Simulation summary

At the r2SCAN+rVV10 level, the monoclinic zirconium trisulfide(001) surface in P21/m, #11 (terminated by 2 S, with Zr beneath, from the bulk band edges) shows a surface ionization energy of 6.3 eV. At the r2SCAN+rVV10 level, the (010) surface of C12H8Ag2FeN8 in C2/c (ending in half a plane of H over 2 C, 2 N, half a plane of H and 2 C, from the bulk band edges) shows a surface ionization energy of 5.0 eV. At the HSE level, the skutterudite Co2Ge3S3(01-12) surface (Ge2S2-terminated, with Co2GeS beneath, from the bulk band edges) shows a surface ionization energy of 4.8 eV. At the HSE level, the orthorhombic KTb2CuS4(001) surface in Cmcm, #63 (terminated by half a plane of KCuS, with S beneath, from the bulk band edges) (remark: 4f levels left out) shows a surface ionization energy of 5.3 eV. According to HSE, the (10-1) surface of Ba2SiSe4 in P21/m (ending in Ba over Se, from the bulk band edges) has a surface ionization energy of 4.6 eV. According to HSE, the tetragonal AgHg2AlSe4(001) surface in I-42m, #121 (terminated by half a plane of Hg, with 2 Se beneath, from the bulk band edges) has a surface ionization energy of 5.8 eV. At the HSE level, the (101) surface of rutile (titania) (O-terminated, with Ti beneath, from the bulk band edges) shows a surface ionization energy of 7.7 eV. As measured, TiO2 (P42/mnm) has a surface ionisation energy of 8.2 eV ((110) face). At the r2SCAN+U level, the (100) surface of Ti3V2O9 in C2/c (ending in O over Ti, from the bulk band edges) shows a surface ionization energy of 5.9 eV. At the r2SCAN+rVV10 level, the monoclinic Ba3Sb4O(010) surface in P21/c, #14 (BaSb-terminated, with 2 Sb beneath, from the bulk band edges) shows a surface ionization energy of 3.4 eV. According to HSE, the (10-11) surface of Sr7Zr(BO3)6 in R-3 (ending in Sr over O, from the bulk band edges) has a surface ionization energy of 5.7 eV. At the r2SCAN+rVV10 level, the (110) surface of Zn2SiO4 in I-42d shows a surface ionization energy of 7.7 eV. According to HSE, the weberite-type Ag2ZnFeF7(010) surface (terminated by half a plane of F, with half a plane of AgZn, half a plane of F and 2 F beneath, from the bulk band edges) has a surface ionization energy of 7.3 eV. According to HSE, the (110) surface of lanarkite (monobasic lead sulfate) (Pb-terminated, with O beneath, from the bulk band edges) has a surface ionization energy of 6.1 eV. At the r²SCAN level, the tetragonal CaZnSbF(102) surface in P4/nmm, #129 (ZnF-terminated, with Sb beneath, from the bulk band edges) shows a surface ionization energy of 3.8 eV. At the r²SCAN level, the monoclinic Zn3Mo2O9(010) surface in P21/m, #11 (terminated by half a plane of Zn, with 2 O beneath, from the bulk band edges) shows a surface ionization energy of 7.1 eV. According to r²SCAN, the hexagonal yttrium indium oxide(21-30) surface in P63cm, #185 (terminated by half a plane of O, with 0.5 In (out of YInO), half a plane of O, YIn0.5O2 (out of YInO3) and YInO3 beneath, from the bulk band edges) has a surface ionization energy of 5.9 eV. According to GGA-PBEsol, the monoclinic LaTl5S4(110) surface in C2/m, #12 (8.1 Å thick film) has a surface ionization energy of 5.0 eV. At the r²SCAN level, the monoclinic Nd2HgO4(311) surface in C2/m, #12 (terminated by 0.5 O (out of NdO), with half a plane of Hg, O, NdO0.5 (out of NdO) and NdO beneath, from the bulk band edges) (remark: 4f levels left out) shows a surface ionization energy of 5.8 eV. At the r²SCAN level, the tetragonal silver aluminium selenide(101) surface in P42/m, #84 (8.6 Å thick film) shows a surface ionization energy of 6.1 eV. According to r2SCAN+rVV10, the (100) surface of ZnN2O2F4 in C2/m has a surface ionization energy of 6.0 eV. According to HSE, the (001) surface of Mg3SeS2 in Immm (ending in half a plane of MgSe over S, from the bulk band edges) has a surface ionization energy of 5.9 eV. According to GGA-PBEsol, the wurtzite-derived Mg2SbN3(110) surface (10.2 Å thick film) has a surface ionization energy of 5.5 eV. According to r²SCAN, the orthorhombic MgCuAs(410) surface in Pnma, #62 has a surface ionization energy of 4.5 eV. According to r2SCAN+U, the hexagonal Na6MnO4(10-10) surface in P63mc, #186 (Na-terminated, with 2 Na beneath, from the bulk band edges) has a surface ionization energy of 2.0 eV.